Simulation summary

Experiment gives SrS (Fm-3m) a linear thermal expansion coefficient of 14 10⁻⁶/K (rock salt, 298 K), a heat capacity of 48.7 J/(mol K) (298.15 K, evaluated compilation) and a standard entropy of 16.3 cal/(mol K) (298.15 K, low-temperature calorimetry). When rock salt SrS is calculated with DFT (PBEsol), the directionally averaged linear coefficient of thermal expansion (CTE) at 300 K is 13.37 ×10⁻⁶ K⁻¹, the Grüneisen parameter at 300 K is 1.449, the Cp at 300 K is 48.10 J/(mol K) and the absolute entropy at 298.15 K is 67.94 J/(mol K).